Simulation summary

| Crystal | Symmetry | System | Functional | Remark | Result | observed |
|---|---|---|---|---|---|---|
| WTa11 | No. 65 | - | EAM (force field) | - | B_0 201 GPa | - |
| AlSiP | No. 156 | S on the P site (SP), on the 1b lattice site, (x, y, z) = (1/3, 2/3, 0.09) | DD-RSH-CAM | - | E(+1/0) - E_VBM 1.68 eV; E_CBM - E(+1/0) 0.04 eV | - |
| Sn2Ti6S | No. 189 | - | DFT (r2SCAN) | - | CIELAB lightness 76; CIE 1976 a* coordinate 6; CIE b* 0.00; metric chroma C*_ab 6 | - |
| Cu2Ba3O4F2 | No. 139 | - | DFT (r2SCAN) | - | rms atomic displacement of barium per Cartesian direction at 298 K 0.082 Å; rms atomic displacement of copper per Cartesian direction at 298 K 0.074 Å; rms atomic displacement of oxygen per Cartesian direction at 298 K 0.092 Å; rms atomic displacement of fluorine per Cartesian direction at 298 K 0.132 Å | - |
| In2BaSe4 | No. 70 | (001) surface plane | r2SCAN+rVV10 | - | surface energy σ 0.51 J/m² | - |
| ZnCdMg14O16 | No. 47 | hole carriers | r2SCAN + SOC | - | S (600 K, doping 1e+18 cm⁻³) 588 μV/K; S (600 K, doping 1e+19 cm⁻³) 390 μV/K; S (600 K, doping 1e+20 cm⁻³) 192 μV/K; S (600 K, doping 1e+21 cm⁻³) 31 μV/K | - |
| MnSrN2 | No. 14 | - | DFT (r2SCAN) | - | elastic stiffness C44 37.0 GPa; elastic stiffness C55 49.4 GPa; elastic stiffness C66 35.5 GPa; elastic stiffness C15 -1.1 GPa; elastic stiffness C25 -0.3 GPa; elastic stiffness C35 -11.5 GPa | - |
| CsRbPtF6 | P-31c | - | DFT (r2SCAN) | - | average Bader charge of Cs 0.95 e; average Bader charge of Rb 0.93 e; average Bader charge of Pt 2.02 e; average Bader charge of F -0.65 e | - |
| half-Heusler SnPdHf | - | hole carriers | HSE06 + SOC | - | S (900 K, doping 1e+18 cm⁻³) -22 μV/K; S (900 K, doping 1e+19 cm⁻³) 232 μV/K; S (900 K, doping 1e+20 cm⁻³) 298 μV/K; S (900 K, doping 1e+21 cm⁻³) 123 μV/K | - |
| Ru3HfBa4O12 | No. 166 | - | DFT (r2SCAN) | - | elastic stiffness C11 224 GPa; elastic stiffness C12 78.6 GPa; elastic stiffness C13 82.7 GPa; elastic stiffness C33 262 GPa; elastic stiffness C44 23.6 GPa; elastic stiffness C14 2.7 GPa | - |
| Nb4RhPt3 | P4/mmm | - | DFT (r2SCAN) | - | free-carrier plasma energy without interband screening 6.25 eV; smallest eigenvalue of the unscreened plasma frequency tensor 5.18 eV; ħω of the lowest plasmon 13.30 eV; quasi-static Q_LSPR (−ε_1/ε_2) at 633 nm 0.21; solar absorptance at zero transmittance 35 %; visible light transmission (VLT) through a 10 nm film 14 % | - |
| diiron carbide (Fe2C) | No. 58 | - | DFT-PBEsol | - | 300 K current-weighted mean free path of conduction electrons 6.1 nm; spin polarisation of the current towards the majority spin 48 % | - |
| In0.6875Ga0.3125P/In0.375Ga0.625As0.0625P0.9375 on AlAs0.9375Sb0.0625(001) | - | - | HSE06 + SOC | - | conduction band lineup (In0.375Ga0.625As0.0625P0.9375 measured from In0.6875Ga0.3125P) 0.185 eV; valence band lineup (In0.6875Ga0.3125P measured from In0.375Ga0.625As0.0625P0.9375) -0.056 eV; computed bandgap of In0.6875Ga0.3125P 1.653 eV; computed bandgap of In0.375Ga0.625As0.0625P0.9375 1.781 eV | - |
| Bi4Ni4ZrHf2 | No. 121 | - | r2SCAN + SOC | The undoped crystal's own electrons and holes change the coefficient by 10 μV/K or more up to 10¹⁸ per cm³ at 600 K and up to 10²⁰ at 900 K, and the second set's often at heavier doping and lower temperature too. Those values, of which some even have their sign reversed, hang on the gap, and on giving electrons and holes the same relaxation time. HSE06 gives these bands a gap of 0.63 eV | intrinsic electron or hole concentration at 300 K 4.2e+14 per cm³; intrinsic electron or hole concentration at 600 K 4.9e+17 per cm³; intrinsic electron or hole concentration at 900 K 7.5e+18 per cm³ | - |
| BaGaSnH | P3m1 | B on Sn's site | r2SCAN with HSE06 band edges | - | E(0/−1) - E_VBM 0.23 eV; E_CBM - E(0/−1) 0.59 eV | - |
| Zn6PtIr2 | No. 191 | - | DFT (r2SCAN) | - | plasma frequency 5.62 eV; square root of the mean-square Fermi velocity 7.66 ×10⁵ m/s; λ × ρ_0 12.5 ×10⁻¹⁶ Ω m²; min. plasma freq. 5.21 eV; Drude plasma energy (maximum over directions) 5.81 eV; ρ × λ (best axis) 12.3 ×10⁻¹⁶ Ω m² | - |
| Ba2GeSi2 | No. 12 | - | DFT (r2SCAN) | - | plasma frequency 2.78 eV; square root of the mean-square Fermi velocity 4.74 ×10⁵ m/s; λ × ρ_0 32.6 ×10⁻¹⁶ Ω m²; min. plasma freq. 1.83 eV; Drude plasma energy (maximum over directions) 3.84 eV; ρ × λ (best axis) 19.0 ×10⁻¹⁶ Ω m² | - |
| B4SbAsP2 | No. 6 | [010], [001] shear strain component = +1.5% | GLLB-SC | - | computed bandgap energy 0.51 eV | - |
| GaSiTe4 | I-4 | - | r2SCAN+rVV10 | - | average Bader charge of Ga 0.63 e; average Bader charge of Si 0.81 e; average Bader charge of Te -0.36 e | - |
| Rh4ScSr | No. 216 | - | DFT (r2SCAN) | - | B_0 150 GPa | - |
| Fe7Mo6 mu phase | - | - | DFT (r2SCAN) | - | shear modulus 91 GPa | - |
| Ag2Sc2PaS6 | C2/m | - | hybrid DFT (HSE06) | - | maximum absolute local magnetic moment on Pa (atomic-sphere integration) 0.88 μB | - |
| MoCeO4Br | No. 7 | - | r2SCAN+U | - | shear modulus 31.7 GPa; Young's modulus (Y) 82.8 GPa; Poisson's ratio ν 0.31; mass per unit volume 5.47 g/cc; bulk modulus B 70.7 GPa; universal anisotropy factor A_U 1.0 | - |
| Pt3Nb5O | No. 193 | - | DFT (r2SCAN) | - | 400–700 nm absorption cross section per volume of a sphere in water in the small-particle limit 11 μm²/μm³; 700–1350 nm absorption cross section per volume of a sphere in water in the small-particle limit 4.2 μm²/μm³ | - |
| K3BrCl2 | No. 164 | - | r2SCAN+rVV10 | - | E above hull 2 meV per atom; cohesion energy 3.33 eV/atom; mass per unit volume 2.33 g/cc | - |
| lithium gallium nitride (Li3GaN2) | No. 206 | - | hybrid DFT (HSE06) | - | computed bandgap energy 3.76 eV | band gap 4.15 eV (cubic) |
| ε-indium(II) selenide | - | - | HSE06+D3 | - | computed bandgap energy 1.23 eV | band gap 1.31 eV (4 K, near-band-edge photoluminescence peak) |
| Sc2KF7 | No. 65 | - | DFT (r2SCAN) | - | B/G ratio 2.16; speed of sound (longitudinal) 6.54 km s⁻¹; shear-wave speed c_s 3.50 km s⁻¹; v_m 3.91 km s⁻¹; Debye temperature 483 K; lower limit of lattice thermal conductivity 1.3 W/mK | - |
| Pd4Mn | No. 87 | double counting: fixed, kelvin: 600 | r2SCAN+DMFT at 600 K with a fixed double counting, paramagnetic | - | energy gap from paramagnetic DMFT 0.0 eV; largest screened local moment along one axis from paramagnetic DMFT 4.20 μB; largest equal-time local moment ⟨m_z²⟩^(1/2) from dynamical mean-field theory (DMFT) 4.24 μB | - |
| Nb5Ta2 | No. 166 | - | DFT (r2SCAN) | - | spectral position of the reflectivity minimum 590 nm; reflectivity at the dip wavelength 49 % | - |
| RhIrTiMg | No. 216 | - | HISS | - | min. optical phonon freq. at Γ (imag. as negative) 205.1 1/cm | - |
| NpRb2CsO5 | No. 71 | - | r2SCAN + SOC | - | spin-orbit-induced spin splitting in the valence band 0.00 meV; linear spin-splitting coefficient for holes 0.00 eV Å; spin splitting of the conduction band 0.00 meV; conduction band spin splitting parameter α_c 0.00 eV Å | - |